Calculated properties

monoclinic Sn3Pb3STe5 [Cm] was studied in HSE06, where its calculated lowest direct band-gap energy E_dir equals 0.504 eV.
rhombohedral GeCdZn5Se7 [R3m] was studied in HSE06, where its calculated lowest direct band-gap energy E_dir equals 1.489 eV and its reciprocal of the direction-averaged inverse hole effective mass equals 0.463 m_e.
orthorhombic gallium aluminum arsenide (GaAlAs2) [Pmm2] (on the lattice of GaAlP2) was studied in DD-PBE0, where its calculated lowest direct band-gap energy E_dir equals 1.657 eV.
PbCd2ZnSe4 [Pm] (+2.4% biaxial strain in the (001) plane, other dimensions held) was studied in HSE06, where its calculated lowest direct band-gap energy E_dir equals 1.962 eV, its strain-induced change in total energy equals 7.755 meV/atom and its mean in-plane normal stress in the tension-positive convention equals 1.724 GPa.
cubic tin sulfide (SnS2) [Fd-3m] (+5.4% shear strain between [001] and [110]) was studied in LDA, where its calculated lowest direct band-gap energy E_dir equals 0.898 eV. Experiment gives unstrained SnS2 (CdI2 type (C6), P-3m1) a smallest direct gap of 2.88 eV (direct transition, optical absorption).
Within HISS, the (100) surface of tetragonal silver zinc gallium oxide (AgZn2GaO4) [I-42m] (12.0 Å film) is found to have a calculated lowest direct band-gap energy E_dir of 2.636 eV.
Within GW (G₀W₀@PBE), tetragonal Pb4Ga4GeS12 [P-421c] is found to have a calculated lowest direct band-gap energy E_dir of 3.079 eV. Measurements on it find a band gap of 2.35 eV (optical spectrum).
Within LDA, chalcopyrite ZnSiP2 [I-42d] (at 2.5 GPa) is found to have a calculated lowest direct band-gap energy E_dir of 1.201 eV. In experiments on ZnSiP2 (I-42d) at ambient pressure, the smallest direct gap is 3.03 eV (80 K, thermoreflection).